DFT results

1. VCoSi (11-20) surface [R-3m], d<sub>slab</sub> = 3.7 Å: PBEsol+DMFT (remark: doubtful: the result may owe much to the strain of another method's geometry) electronic heat capacity coefficient 7.077 mJ/(mol K²)
2. Ni4GeSi [P4/mmm]: PBEsol+DMFT electronic heat capacity coefficient 6.048 mJ/(mol K²)
3. Ti<sub>3</sub>Zn<sub>2</sub>O, thin (001)-oriented layer, thickness t ≈ 8 Å (ordered-cell indices), Zr substitution at the outermost Ti sites: PBEsol+DMFT electronic heat capacity coefficient 14.484 mJ/(mol K²)
4. Co<sub>5</sub>Ni<sub>4</sub> [I4/mmm]: PBEsol+DMFT electronic heat capacity coefficient 195.93 mJ/(mol K²)
5. VTaMoMn [P4<sub>2</sub>/mmc]: PBEsol+DMFT electronic heat capacity coefficient 6.652 mJ/(mol K²)
6. hexagonal FeGe [P6/mmm]: PBEsol+DMFT electronic heat capacity coefficient 51.42 mJ/(mol K²); vs experiment: FeGe (P213): Sommerfeld coefficient 10.6 mJ/(mol K²) (at low temperatures, from the heat capacity, on single crystals)
7. Hf<sub>3</sub>Co<sub>2</sub>Au<sub>3</sub> (10-10) surface [P-62m], d<sub>slab</sub> = 6.0 Å: PBEsol+DMFT electronic heat capacity coefficient 17.384 mJ/(mol K²)
8. CrFeIr<sub>2</sub> [Pmm2], superlattice, 1/1 stacking: PBEsol+DMFT electronic heat capacity coefficient 11.472 mJ/(mol K²)
9. VZrPt2S8 [P3m1], at 1.5 GPa: PBEsol+DMFT electronic heat capacity coefficient 44.59 mJ/(mol K²)
10. TiTa<sub>2</sub>CN<sub>2</sub> [P3m1]: PBEsol+DMFT electronic heat capacity coefficient 13.116 mJ/(mol K²)
11. Ta<sub>2</sub>Co<sub>3</sub>Cu [R-3m]: PBEsol+DMFT electronic heat capacity coefficient 14.352 mJ/(mol K²)
12. Hf<sub>3</sub>Ni<sub>3</sub>Ge<sub>2</sub>Si [P-62m]: PBEsol+DMFT electronic heat capacity coefficient 11.538 mJ/(mol K²)
13. MgPtPd2 [P4/mmm]: PBEsol+DMFT electronic heat capacity coefficient 7.312 mJ/(mol K²)
14. Fe<sub>8</sub>Sn [I4/mmm]: PBEsol+DMFT electronic heat capacity coefficient 89.262 mJ/(mol K²)
15. RuPtGeSi [Pmc2<sub>1</sub>]: PBEsol+DMFT electronic heat capacity coefficient 0.264 mJ/(mol K²)
16. TiZn<sub>5</sub> [Cmmm]: PBEsol+DMFT electronic heat capacity coefficient 7.638 mJ/(mol K²)
17. LaCoPbN [P4/nmm]: PBEsol+DMFT electronic heat capacity coefficient 16.908 mJ/(mol K²)
18. hcp Co [P63/mmc]: PBEsol+DMFT electronic heat capacity coefficient 12.51 mJ/(mol K²); vs experiment: Sommerfeld coefficient 4.7 mJ/(mol K²) (hex)
19. V<sub>3</sub>Al [P4/mmm], under biaxial strain of -1.6% in the (100) plane: PBEsol+DMFT electronic heat capacity coefficient 8.828 mJ/(mol K²)
20. Ni<sub>4</sub>InSn<sub>2</sub>Sb [I4/mmm]: PBEsol+DMFT electronic heat capacity coefficient 14.520 mJ/(mol K²)
21. TaMoCo<sub>3</sub>Cu [R3m]: PBEsol+DMFT (remark: doubtful: the result may owe much to the strain of another method's geometry) electronic heat capacity coefficient 41.538 mJ/(mol K²)
22. Ru<sub>2</sub>Co (11-20) surface [P-6m2], d<sub>slab</sub> = 4.0 Å: PBEsol+DMFT electronic heat capacity coefficient 47.76 mJ/(mol K²)
23. NbSnS<sub>2</sub>Se<sub>2</sub> [P-3m1], under biaxial strain of -2.4% in the (0001) plane: PBEsol+DMFT electronic heat capacity coefficient 5.892 mJ/(mol K²)
24. V<sub>3</sub>C<sub>4</sub> [Immm], lattice fixed to that of V<sub>3</sub>B<sub>4</sub>: PBEsol+DMFT electronic heat capacity coefficient 10.675 mJ/(mol K²)